Computed values

We ran r2SCAN meta-GGA on FeCo2RhN (space group No. 123) and found that its net magnetization is 1.5 μB per atom. When amorphous Ni54Pt28Al18 is calculated with r2SCAN meta-GGA (remark: a learned potential made the glass; some cells are partly ordered; this method failed its lab check), the total thermal conductivity at 300 K is 8.43 W m⁻¹ K⁻¹, the k_e (T = 300 K) is 7.93 W m⁻¹ K⁻¹ and the phonon thermal conductivity at 300 K is 0.50 W m⁻¹ K⁻¹. We ran r2SCAN meta-GGA on BiCu3S4 (space group No. 121) and found that its cell volume per atom is 20 Å³/atom. We ran r²SCAN+rVV10 on a hexagonal NbN (10-11)/rhombohedral Bi2Te3 (0001) stack and found that its shortest film–substrate distance is 2.78 Å. When Na3IrO4 (space group Cmmm) is calculated with r2SCAN meta-GGA, the u_rms(O) along a at 298 K is 0.081 Å, the O rms displacement from equilibrium along b, ⟨u_b²⟩^(1/2), at 298 K is 0.077 Å and the u_rms,∥c(O, 298 K) is 0.073 Å. When conduction electrons in Ba3W2O9 (space group No. 167) is calculated with r²SCAN+SOC (remark: The electrons are so heavy that they may hop rather than move in bands, which the calculation assumes), the S at carrier concentration 1e+18 cm⁻³ and T = 900 K is -802 μV/K, the S at carrier concentration 1e+19 cm⁻³ and T = 900 K is -604 μV/K, the S at carrier concentration 1e+20 cm⁻³ and T = 900 K is -405 μV/K and the S at carrier concentration 1e+21 cm⁻³ and T = 900 K is -205 μV/K. We ran r²SCAN+U+rVV10 on CrSn2F6 (space group No. 2) and found that its K/μ is 1.68, its longitudinal wave speed c_L is 2.97 km s⁻¹, its transverse wave speed c_T is 1.71 km s⁻¹, its Debye velocity is 1.90 km s⁻¹, its T_Debye is 227 K and its minimum lattice thermal conductivity κ_min is 0.57 W m⁻¹ K⁻¹. When CsSrCO3F (space group No. 187) ((11-20) plane strained biaxially by -2%) is calculated with rev-vdW-DF2, the computed minimum direct band gap is 4.093 eV. When Pd8Zn2Si (space group No. 71) is calculated with r2SCAN meta-GGA, the mean Pd Bader volume is 16.3 Å³, the mean Zn Bader volume is 11.3 Å³ and the mean Si Bader volume is 9.5 Å³. When a neutral Au-on-Ag antisite defect (Au_Ag) (11-fold site) in Au4Ag7 (space group No. 187) (33-site supercell, μ_Au at the Au-rich limit) is calculated with r²SCAN+SOC (remark: doubtful: it includes the strain energy of another functional's geometry), the energy of formation is 0.0 eV. When Pd4AgGaP (space group No. 123) (in the Pd4CuGaP lattice) is calculated with DFT (PBEsol), the DOS within ~0.2 eV of E_F is 0.437 states/eV per atom. When lithium sodium tetraborate (NaLiB4O7) (space group No. 43) is calculated with r2SCAN meta-GGA, the most intense Raman peak is 254 cm⁻¹, the area percentage of the strongest Raman peak is 9, the scattering efficiency of the strongest Raman-active phonon is 5.1 ×10⁻⁹ per cm per sr, the total Raman scattering efficiency is 54 ×10⁻⁹ per cm per sr and the average high-frequency dielectric constant ε_∞ is 2.50. When La6N5F (space group C2/m) is calculated with r2SCAN meta-GGA (remark: metallic, and in good metals electrons carry most of the heat), the K/μ is 1.86, the longitudinal wave speed c_L is 5.40 km s⁻¹, the transverse wave speed c_T is 3.02 km s⁻¹, the Debye velocity is 3.36 km s⁻¹, the T_Debye is 379 K and the minimum lattice thermal conductivity κ_min is 0.91 W m⁻¹ K⁻¹. We ran r²SCAN+SOC on Co2Si3 (space group No. 116) and found that its μ₀M_spin is 0.20 T. When Sr2Zn2As3 (space group No. 12) ((001) plane strained biaxially by -2.4%) is calculated with N12, the cell volume per atom is 22 Å³/atom. In experiments on unstrained Sr2Zn2As3 (C2/m), the volume is 23.86 Å³/atom (173 K, diffraction). We ran r²SCAN shifted to the HSE06 gap on Tl3Cd2SnF9 (space group P-3m1) and found that its refractive index for 589 nm light polarised normal to the c axis is 1.90 and its c-axis refractive index at 589 nm is 1.88. We ran r2SCAN meta-GGA on Cr5FeIr6 (space group No. 71) and found that its principal component of the electric field gradient at the iron site is -1.10 ×10²¹ V/m² and its asymmetry parameter of the electric field gradient at Fe is 0.72. When PbB2ZrO6 (space group R-3) (at 12 GPa) is calculated with HSE06+BSE, the binding energy of the lowest Q = 0 exciton is 0.531 eV, the energy of the first bright exciton is 4.750 eV and the BSE refractive index at 589 nm is 2.183. When spinel cadmium indate is calculated with r2SCAN meta-GGA, the centroid of the Cd-projected phonon DOS is 127 cm⁻¹, the centroid of the In-projected phonon DOS is 175 cm⁻¹ and the centroid of the O-projected phonon DOS is 421 cm⁻¹. We ran MACE-MPA-0 (machine-learned potential) on IrPt3Si8 (space group No. 221) (remark: without LO-TO splitting) and found that its top zone-centre optical mode is 354 cm⁻¹. We ran r²SCAN+rVV10 with HSE06 band edges on a cubic AlSb (110)/rhombohedral Ag3AsS3 (11-20) heterostructure and found that its valence band offset of the film with respect to the substrate is 0.735 eV and its conduction band offset of the film with respect to the substrate is 0.512 eV. When anticotunnite lithium oxide ((001) plane strained biaxially by -1.2%) is calculated with HSE06+BSE, the binding energy of the lowest Q = 0 exciton is 0.970 eV, the energy of the first bright exciton is 6.702 eV and the BSE refractive index at 589 nm is 1.803. Measurements on unstrained Li2O (Fm-3m) find a refractive index of 1.644 (at 589.3 nm, 293 K). We ran optPBE-vdW on MgPtPd2 (space group No. 123) ((001) plane strained biaxially by -2%) and found that its minimum optical phonon frequency ω_min at the Γ point (imaginary modes negative) is 118.5 cm⁻¹. We ran r2SCAN meta-GGA on Nb3Ni20B6 (space group No. 225) and found that its R(450 nm) is 56 %, its R(550 nm) is 57 %, its R(633 nm) is 63 % and its R(650 nm) is 63 %. When Si7P8 (space group C2/m) is calculated with HSEsol, the computed VBM–CBM gap is 0.5 eV. We ran r2SCAN meta-GGA on GaTi4N3 (space group No. 194) and found that its ω_p (E ∥ a) is 1.6 eV and its c-axis plasma frequency is 1.7 eV. When HfAg3Zn12 (space group No. 123) is calculated with r2SCAN meta-GGA, the Hf 5d electron count per atom (filled states) is 4.2, the occupied Hf 5d band center relative to the Fermi level is -2.10 eV, the Ag 4d electron count per atom (filled states) is 9.8, the occupied Ag 4d band center relative to the Fermi level is -5.71 eV, the Zn 3d electron count per atom (filled states) is 10 and the occupied Zn 3d band center relative to the Fermi level is -7.82 eV. When W2Pd3Pt (space group No. 25) is calculated with r2SCAN meta-GGA, the mean Bader effective charge Q_B of W is 0.98 e, the mean Bader effective charge Q_B of Pd is -0.41 e and the mean Bader effective charge Q_B of Pt is -0.73 e. We ran r²SCAN+rVV10 on In5Sn2Bi4 (space group No. 10) and found that its R(450 nm) is 72 %, its R(550 nm) is 74 %, its R(633 nm) is 75 % and its R(650 nm) is 75 %. When SrPd2Bi2 (space group P21/m) is calculated with r²SCAN+rVV10, the bulk modulus B is 75 GPa. When ordered Cd0.25Zn0.75Se (space group No. 38) (absolute temperature 300 K) is calculated with r²SCAN+rVV10, the frequency at which the normalised accumulated lattice thermal conductivity for 100 nm crystallites reaches 50% is 56 cm⁻¹ and the frequency at which the normalised accumulated lattice thermal conductivity for 100 nm crystallites reaches 90% is 115 cm⁻¹. We ran r2SCAN meta-GGA on Hf3NiPdAuAl3 (space group No. 174) and found that its imaginary part of the interband dielectric function at 0.5 eV is 31, its imaginary part of the interband dielectric function at 0.75 eV is 36, its imaginary part of the interband dielectric function at 1 eV is 35, its imaginary part of the interband dielectric function at 1.25 eV is 37, its imaginary part of the interband dielectric function at 1.5 eV is 28 and its imaginary part of the interband dielectric function at 2 eV is 22.